{"compound": "CaMgB14", "space_group": "Imma", "method": "r2SCAN + SOC", "energy separation of the spin-split valence bands [meV]": 0.00, "valence-band spin-splitting constant [eV Å]": 0.00, "conduction-electron spin splitting [meV]": 0.00, "conduction-band spin-splitting coefficient α [eV Å]": 0.00}
{"compound": "film of aluminum arsenide (110) on ScAlN2(110) [wurtzite (10-10)]", "method": "r2SCAN+rVV10", "W_sep [J/m^2]": 1.26, "shortest nearest-neighbour distance across the interface [angstrom]": 1.88, "interfacial dipole [eV]": 2.02}
{"compound": "CaLaAl3O7", "space_group": "P21, monoclinic", "method": "DD-r2SCANH with spin-orbit coupling", "minimum direct energy gap less the fundamental gap with the dielectric-dependent hybrid DD-r²SCANH [eV]": 0.17}
{"compound": "VMn3Ir4", "space_group": "Pmmm, orthorhombic", "method": "r2SCAN", "NN Mn–Ir separation [angstrom]": 2.62, "NN V–Ir separation [angstrom]": 2.62}
{"compound": "A15 Mo3Ga", "space_group": "Pm-3n", "system": "(100) surface, ending in half a plane of Mo over Mo2Ga", "method": "r2SCAN", "surface energy [J/m^2]": 2.79}
{"compound": "Tl2TbBiS4", "space_group": "P2/m, monoclinic", "method": "r2SCAN+rVV10", "energy separation ΔE to the next valence band [eV]": 1.05}
{"compound": "Sr2BiInS5", "space_group": "Cmc21, orthorhombic", "method": "r2SCAN + SOC", "r2SCAN+SOC band gap [eV]": 1.67}
{"compound": "Hf4AuZnN2 (11-20) surface", "space_group": "P-6m2, hexagonal", "system": "4.8 Å thick", "method": "HSE06", "calculated VBM–CBM gap [eV]": 0.00}
{"compound": "MgZn6Al2", "space_group": "Immm, orthorhombic", "method": "r2SCAN", "enthalpy of formation [eV per atom]": 0.01}
{"compound": "DyNi10Si2", "space_group": "P4/nmm, tetragonal", "method": "r2SCAN", "atomic volume [Å³ per atom]": 11.7, "observed": "volume 12.00 Å³/atom (diffraction)"}
{"compound": "BiMgO2F", "space_group": "P21/m", "method": "r2SCAN", "C11 [GPa]": 32.8, "C12 [GPa]": 25.2, "C13 [GPa]": 30.1, "C22 [GPa]": 150, "C23 [GPa]": 97.2, "C33 [GPa]": 115}
{"compound": "Mg2ZrIn4", "space_group": "I4/mmm, tetragonal", "method": "r2SCAN", "bare conduction-electron plasma energy Ep [eV]": 4.98, "ħω of the lowest plasmon [eV]": 12.25, "Q_LSP (−ε′/ε″) at 633 nm": 0.11, "solar absorptance of an opaque sample [%]": 39, "VLT (10 nm film) [%]": 16, "hyperbolic bandwidth [eV]": 0.00}
{"compound": "CuPtSn8", "space_group": "C222", "method": "optPBE-vdW", "enthalpy of formation [eV per atom]": -0.10}
{"compound": "MnRh3In2", "space_group": "P-3m1, trigonal", "method": "r2SCAN", "electron occupation of the 3d subshell per manganese atom": 5.4, "occupied Mn 3d band centre relative to EF [eV]": -2.93, "electron occupation of the 4d subshell per rhodium atom": 8.5, "occupied Rh 4d band centre relative to EF [eV]": -2.33, "electron occupation of the 5s subshell per indium atom": 1.1, "occupied In 5s band centre relative to EF [eV]": -6.64}
{"compound": "BaPdGa", "space_group": "P213, cubic", "method": "r2SCAN", "Pd NQCC (absolute value) [MHz]": 175, "maximum palladium nuclear quadrupole resonance (NQR) frequency [MHz]": 52.4, "electric field gradient (EFG) Vzz at gallium nuclei [×10²¹ V/m²]": 9.60, "EFG asymmetry parameter η at the Ga site": 0.00, "Ga NQCC (absolute value) [MHz]": 39.7, "maximum gallium nuclear quadrupole resonance (NQR) frequency [MHz]": 19.8}
{"compound": "amorphous hafnium titanium lanthanum oxide (Ti/(Hf+Ti+La) = 0.14, La/(Hf+Ti+La) = 0.12)", "method": "r2SCAN+rVV10", "remark": "a learned potential made the glass", "mass density (ρ) [g cm⁻³]": 8.30}
{"compound": "Ge3Sc2Se3Te3", "space_group": "R3m, rhombohedral", "system": "(0001) in-plane biaxial strain of +3.6%, no out-of-plane cell relaxation", "method": "r2SCAN+rVV10", "mean nearest-neighbour distance [angstrom]": 2.753, "min. Te–1NN distance [angstrom]": 2.768, "maximum distance from Te to its first-shell neighbors [angstrom]": 2.788}
{"compound": "CdAu2O4", "space_group": "I41/a, tetragonal", "method": "r2SCAN", "electric field gradient (EFG) Vzz at cadmium nuclei [×10²¹ V/m²]": 6.06, "EFG asymmetry parameter η at the Cd site": 0.00, "electric field gradient (EFG) Vzz at oxygen nuclei [×10²¹ V/m²]": -12.7, "EFG asymmetry parameter η at the O site": 0.52, "O NQCC (absolute value) [MHz]": 7.89, "maximum oxygen nuclear quadrupole resonance (NQR) frequency [MHz]": 2.26}
{"compound": "Ga3B2NP4", "space_group": "R3m", "method": "HISS", "calculated direct band gap [eV]": 0.852, "hole conductivity effective mass (directional harmonic mean) [m_e]": 0.309}
{"compound": "BaPbHf2O6", "space_group": "Pmm2, orthorhombic", "method": "r2SCAN", "calculated VBM–CBM gap [eV]": 4.06}
{"compound": "CaBe2As2", "space_group": "P-3m1, trigonal", "method": "r2SCAN", "averaged Ca self-IFC [N/m]": 90, "averaged Be self-IFC [N/m]": 86, "averaged As self-IFC [N/m]": 150}
{"compound": "ordered Mg0.75Zn0.25Ga3", "space_group": "P4/mmm, tetragonal", "method": "r2SCAN", "bare conduction-electron plasma energy Ep [eV]": 8.76, "lowest of the three principal unscreened plasma energies [eV]": 7.82, "ħω of the lowest plasmon [eV]": 13.69, "Q_LSP (−ε′/ε″) at 633 nm": 2.4, "solar absorptance of an opaque sample [%]": 10, "VLT (10 nm film) [%]": 10}
{"compound": "NdNiB5O10", "space_group": "P21/c, monoclinic", "method": "HSE06", "remark": "4f moments left out", "max abs(m) in Ni atomic spheres [Bohr magnetons]": 1.74}
{"compound": "Y5BSe4", "space_group": "I4/m, tetragonal", "method": "r2SCAN", "Drude plasma energy ħΩ_p [eV]": 3.85, "root-mean-square Fermi velocity [×10⁵ m/s]": 6.65, "ρλ [×10⁻¹⁶ Ω m²]": 22.3, "smallest principal plasma frequency [eV]": 3.63, "largest principal plasma frequency [eV]": 4.26, "figure of merit ρλ along the optimal transport axis [×10⁻¹⁶ Ω m²]": 18.7}